compound & symmetry & case & measured & theory & remark & computed band gap [eV] \\
\hline
gadolinium indate & P3m1, #156 & 1:1 superlattice & - & PBEsol+SOC & - & 1.57 \\
CdI2-type silicon(IV) sulfide & - & - & - & B3LYP & - & 2.81 \\
SnAu₂Ho₂ & P4₂/mnm, #136 & - & - & HSE & 4f levels left out & 0.00 \\
SnBaRb₂O₄ & I4̄, #82 & - & - & HSE & - & 3.95 \\
CuInSn & P42/mmc & - & - & HSE12 & - & 0.00 \\
NiMo & P4/nmm, #129 & in the TaNi lattice & - & HSE & - & 0.00 \\
NbTaNa₂O₆ & Imm2, #44 & - & - & GGA-PBEsol & - & 2.08 \\
LiH₂I & P2₁/m, #11 & - & - & rev-vdW-DF2 & doubtful & 4.71 \\
Y2Ag2Se3S & Cm & at 6 GPa & - & HSE & - & 2.30 \\
Zr₆SiSb₂ & P6̄2m, #189 & - & - & vdW-DF2 & - & 0.00 \\
C₁₂H₁₀CrO₃S & P2₁, #4 & - & - & HSE & - & 4.11 \\
In₃B₂P₃As₂ & Imm2, #44 & - & - & HSE & - & 0.73 \\
ScGdS₃ & Pnma, #62 & at the r2SCAN geometry & band gap = 2.1 eV (optical band gap) & HISS & - & 3.25 \\
L10 FePt & P4/mmm & +3% uniaxial strain along [100], other dimensions held & - & HSE & - & 0.00 \\
AlGaBP₃ & Imm2, #44 & - & - & rSCAN & - & 1.05 \\
orthorhombic zinc silicon nitride & - & under +3.6% shear between [100] and [010] & - & GGA-PBEsol & - & 3.38 \\